Computed values

Crystal  Symmetry  Case  Functional  Result  experiment
CNBr  Pmmn  -  BSE on r2SCAN  linear dichroism of the N K edge 15.009 Mb; depth of the N K edge's first peak under the conduction band by the Bethe-Salpeter equation 4.8 eV  -
Ti2MoCN2  I4/mmm  -  PET-MAD-S 1.6 (machine-learned potential)  bulk modulus 273 GPa  -
GdVO4  I41/amd  -  r2SCAN+rVV10  bulk modulus 139 GPa  bulk modulus 114.6 GPa (powder, ultrasonic measurements)
wurtzite SiC  -  +2.4% strain applied along the [0001] axis  PET-MAD-S 1.6 (machine-learned potential)  mean lattice thermal conductivity at 300 K 400.7 W/(m K); lattice thermal conductivity across the c axis at 300 K 416.5 W/(m K); lattice thermal conductivity along the c axis at 300 K 369.1 W/(m K); mean lattice thermal conductivity at 300 K with a single isotope of each element 439.4 W/(m K)  unstrained SiC (4H, P63mc): thermal conductivity 345 W/(m K) (single crystal, along c, 300 K, semi-insulating); unstrained SiC (hexagonal α, P63mc): thermal conductivity 490 W/(m K) (single crystal, in the basal plane, 298 K); unstrained SiC (phase not stated): thermal conductivity 4.9 W/(cm K) (approximate)